Calculated properties

r²SCAN gives Y5PtIn4 (P4/mmm) an avg. Bader charge (Y) of 1.47 e, an avg. Bader charge (Pt) of -2.00 e and an avg. Bader charge (In) of -1.34 e.
r2SCAN+rVV10 predicts that NiAl(110) deposited on Ti₂N(110) (anti-rutile structure) has an interface separation energy of 2.90 J/m^2, an interfacial work of adhesion (bounded above by 2γ of the metal) of 2.90 J/m^2 and an equilibrium interface separation deq of 1.76 Å.
DD-RSH-CAM predicts that an O vacancy in hexagonal Ba₄Nb₂O₉ (P6₃/m) (Wyckoff site 12i, x = 0.11, y = 0.36, z = 0.61) has a (−2/−1) charge transition level above the VBM of 6.19 eV and a (−2/−1) charge transition level below the CBM of 0.55 eV.
r²SCAN gives B2 HfCo a stiffness coefficient c11 of 270 GPa, a stiffness coefficient c12 of 92.3 GPa and a stiffness coefficient c44 of 83.3 GPa.
r²SCAN predicts that Pr7Ni2Si5 (Pnma) has a Fermi-level DOS projected onto Pr 5d orbitals (per eV per Pr atom) of 0.82, a Fermi-level DOS projected onto Ni 3d orbitals (per eV per Ni atom) of 0.52 and a Fermi-level DOS projected onto Si 3p orbitals (per eV per Si atom) of 0.28.
r²SCAN predicts that ilmenite-type LiNbO₃ (under biaxial strain of -0.5% in the (0001) plane) has a volume of 11 Å³/atom. Experimentally, unstrained LiNbO3 (R-3) has a volume of 11.26 Å³/atom (diffraction).
r²SCAN predicts that monoclinic Ti₅ON₄ (C2/m) has a spread of the SC gap Δ(k) over the FS (r2SCAN, incl. any SOC correction) of 43 %, an intrinsic London penetration depth from r²SCAN, with any correction for spin-orbit coupling of 49 nm, a clean-limit coherence length (r2SCAN, with any SOC correction) of 27 nm, a λ⟨ω²⟩ (r2SCAN, with any SOC correction) of 1252 meV², a r2SCAN logarithmically averaged phonon energy ħω_log, with the spin-orbit coupling correction if any of 32.8 meV and a depairing critical current density in the clean limit of 155 MA/cm².
r2SCAN+SOC gives wurtzite CdTe (P63mc) a calculated min. direct gap of 0.932 eV. Experimentally, CdTe (wurtzite, P63mc) has a band gap of 1.53 eV (nanostructure, micro-photoluminescence).
WC predicts that MnCoIn (I4mm) has a net magnetization of 1.6 μB/atom.
r²SCAN gives Ba2Ag3InSn4 (P-4m2) a minimum silver–tin bond distance d_min of 2.76 Å, a minimum indium–tin bond distance d_min of 2.92 Å and a minimum barium–tin bond distance d_min of 3.64 Å.
HSE06+BSE predicts that tetragonal ZrGeO₄ (I4₁/a) has a lowest direct exciton binding energy of 0.479 eV, an energy of the first bright exciton of 5.454 eV and a RI at 589 nm (incl. excitons) of 2.160.
r²SCAN gives monoclinic SrHfS₃ (C2/m) a Pugh ratio (K/G) of 1.61, a vl of 4.18 km/s, a shear sound velocity of 2.44 km/s, a Debye-averaged speed of sound of 2.71 km/s, a θ_Debye of 278 K and a theoretical minimum κL of 0.60 W/(m·K).
N12 predicts that tetragonal HfTiZrNi₄Sb₄ (I-4) has a formation energy of -0.6 eV per atom.
r²SCAN gives orthorhombic Hf₃Fe₄Ge₄ (Immm) a Fe spin moment magnitude (with SOC) of 2.39 μB.
r2SCAN+rVV10 predicts that trigonal LiCaPuCl₆ (P-31c) has a distance to the convex hull of 44 meV atom⁻¹, a cohesive energy (E_coh) of 4.19 eV per atom, a volumetric mass density of 3.63 g/cm3 and a formation enthalpy with spin-orbit coupling of -2.470 eV per atom.
PET-OMat-S (machine-learned potential) gives orthorhombic La₂Cu₄Zn₃Hg (C222) a volume of 19 Å³/atom.
r²SCAN gives TiFeCo4Ge2 (I41/amd) a volume of 12 Å³/atom.
r²SCAN predicts that rhombohedral Sc₃Co₇Ga₂ (R-3m) has an electronic DOS at the Fermi energy of 0.71 per eV per atom.
HSE gives rhombohedral Ag₃Sc₃ZrS₈ (R-3m) an electronic contribution to the dielectric constant of 6.91, a refractive index n of 2.63, a refractive index anisotropy (Δn) of 0.200, an electronic zero-frequency reflectivity R(0) of 0.201 and a clamped-ion polarisability of 48.9 Å³ per formula unit.
r2SCAN with HSE06 band edges predicts that a H vacancy in cubic Li₂PtH₆ (Fm-3m) has a free-to-bound emission linewidth at 300 K (hole capture in charge state 0) of 0.80 eV.
DFT-LDA gives orthorhombic Ti₃Ir₂NiPb₂Si (Amm2) (at the lattice parameters of Ti₃Ir₂NiGa₂Si) a calculated band gap of 0.0 eV.
HSE06+D3 gives CSe2 (Pnma) a calculated min. direct gap of 3.432 eV.
r2SCAN+rVV10 predicts that hexagonal CaAgBi (P6₃mc) has a shear elastic modulus of 28 GPa and an elastic modulus (E) of 72 GPa.
r2SCAN+rVV10 predicts that glassy 84.4SnO₂–15.6Ga₂O₃ (mol%) (remark: a learned potential made the glass) has a gravimetric density of 6.312 g/cm3, an elastic modulus (E) of 131.549 GPa, an average cation CN of 5.620, an average nearest-neighbor bond length of 2.032 Å and an energy of formation ΔEf of -1.803 eV per atom.
HSE predicts that cubic ZrV₃C₄ (Pm-3m) (at the lattice parameters of ZrTa₃C₄) has a N(E) within ~0.2 eV of EF of 0.469 states/eV per atom.
r2SCAN+rVV10 gives I4/mmm Sr2TiO4(001) on P-3m1 AgScSe2(10-12) a work of separation per unit area of 1.11 J/m^2, a d_min (film–substrate) of 1.96 Å and an interfacial dipole energy of -3.58 eV.
HSE06+SOC gives Ca2ZnBi2 (Cmc21) a S (undoped, τ ∝ 1/DOS, 300 K) of -7 μV/K, a S (undoped, τ ∝ 1/DOS, 600 K) of -3 μV/K and a S (undoped, τ ∝ 1/DOS, 900 K) of 0 μV/K.
r²SCAN gives trigonal La₃Cu₈Zn (P3m1) a Drude plasma frequency of 2.85 eV, an RMS Fermi velocity of 2.99 ×10⁵ m/s, a ρ0 × λ of 19.1 ×10⁻¹⁶ Ω m², a smallest principal plasma frequency of 2.13 eV, a largest intraband plasma frequency of 3.15 eV and a product of bulk resistivity and mean free path (ρ0λ) along the optimal axis of 15.9 ×10⁻¹⁶ Ω m².
r²SCAN gives trigonal Y₂O₂(CN₂) (P-3m1) an axial strain εa (%) at a volume strain of 1% of 0.38 and a per cent change in c-axis length for a unit-cell volume change of 1 per cent of 0.25.
r²SCAN gives MoPt9Sn2 (P4/mmm) a volume magnetization μ0M of 0.092 T and a spin polarization at EF of 45 %.
r2SCAN+rVV10 predicts that a Pd₅B₂(100) [C2/c]/CuAlSe₂(103) [I-42d] junction (remark: this method failed a lab check: work of separation) has a work of separation per unit area of 1.72 J/m^2.
GGA-PBEsol predicts that tetragonal Sm₂CrMoO₈ (I-4m2) (+4.5% uniaxial deformation along [001], cell otherwise fixed) has a mean nearest-neighbour distance of 1.851 Å, a min. Cr–1NN distance of 1.702 Å and a maximum distance from Cr to its first-shell neighbors of 1.702 Å.